Within r2SCAN meta-GGA, Sr$_{2}$Mg$_{6}$Zn (No. 12) (remark: metallic, and in good metals electrons carry most of the heat) is found to have a bulk over shear modulus of 2.01, a longitudinal sound speed of 4.43 km/s, a transverse sound speed of 2.42 km/s, a mean sound speed of 2.70 km/s, a Debye temperature of 266 K and a minimum lattice thermal conductivity of 0.56 W/(m K).
Within PBEsol+DMFT, ScMn2Al5 (I4/mmm) (+1.6% biaxial strain in the (001) plane, other dimensions held) is found to have a largest lasting moment of a d shell in the paramagnet of 2.744 μB and a largest instantaneous moment of a d shell of 3.103 μB.
Within HSE06 + SOC, p-type transport in pyrite-type zinc diselenide is found to have a Seebeck coefficient at 600 K (doping 1e+18 per cm³) of 630 μV/K, a Seebeck coefficient at 600 K (doping 1e+19 per cm³) of 432 μV/K, a Seebeck coefficient at 600 K (doping 1e+20 per cm³) of 238 μV/K and a Seebeck coefficient at 600 K (doping 1e+21 per cm³) of 78 μV/K.
Within DFT-LDA, Zr2Sn3S6Se4 (P3m1) is found to have a calculated band gap of 0.45 eV.
Within HSE06 hybrid DFT, Sr3CaPo4 (Cmmm) is found to have a calculated least direct gap of 2.16 eV, a calculated band gap with spin-orbit coupling of 1.32 eV and a calculated least direct gap with spin-orbit coupling of 1.32 eV.
Within r2SCAN meta-GGA, cubic Co4MgTi (F-43m) is found to have a mean Bader charge (Mg) of 1.58 e, a mean Bader charge (Ti) of 1.30 e and a mean Bader charge (Co) of -0.72 e.
Within MEAM (force field), nickel (No. 223) is found to have a volume of 11.3 Å³ per atom. In experiments on Ni (Fm-3m), the volume is 10.94 Å³/atom (diffraction).
YNi3B2 (P6/mmm) was studied in r2SCAN meta-GGA, where its mean Bader charge (Y) equals 1.69 e, its mean Bader charge (Ni) equals -0.27 e and its mean Bader charge (B) equals -0.44 e.
LaNiRhGaSn (No. 129) was studied in r2SCAN meta-GGA, where its mean Bader charge (La) equals 1.55 e, its mean Bader charge (Ni) equals -0.72 e, its mean Bader charge (Rh) equals -0.78 e, its mean Bader charge (Ga) equals -0.13 e and its mean Bader charge (Sn) equals 0.08 e.
Within r2SCAN meta-GGA, Sc$_{4}$Ga$_{6}$Al$_{7}$ (No. 229) (remark: metallic, and in good metals electrons carry most of the heat) is found to have a bulk over shear modulus of 2.64, a longitudinal sound speed of 5.45 km/s, a transverse sound speed of 2.73 km/s, a mean sound speed of 3.07 km/s, a Debye temperature of 353 K and a minimum lattice thermal conductivity of 0.91 W/(m K).
Within HSE06 hybrid DFT, Cr(NH$_{3}$)$_{4}$ICl$_{2}$ (No. 12) is found to have a sizes of the largest moments within atomic spheres (Cr) of 2.56 μB.
Within HSE06+D3, C$_{20}$H$_{14}$N$_{2}$ (No. 2) (at 3 GPa) is found to have a mean electron effective mass of 2.24 electron masses.
Ba2CaSb2 (P-3m1) was studied in DFT-LDA (remark: doubtful: the gap is so narrow that the bands may be crossed or inverted), where its calculated smallest direct gap equals 0.538 eV.
Within DFT (PBEsol), Cd$_{3}$InTa$_{2}$Pd$_{18}$ (No. 107) is found to have a volume of 15.3 Å³ per atom.
The (001) surface of ZrMn4Al8 (I4/mmm) was studied in r2SCAN meta-GGA, where its work function equals 3.97 eV.
Within r2SCAN+U, BaPuO$_{4}$(OH)·H$_{2}$O (No. 2) is found to have an electrons per atom (filled shells, Ba 5p) of 5.9, a band centre from the valence band top (filled shells, Ba 5p) of -10.21 eV, an electrons per atom (filled shells, Pu 6d) of 1.6, a band centre from the valence band top (filled shells, Pu 6d) of -3.05 eV, an electrons per atom (filled shells, Pu 5f) of 4.8 and a band centre from the valence band top (filled shells, Pu 5f) of -1.57 eV.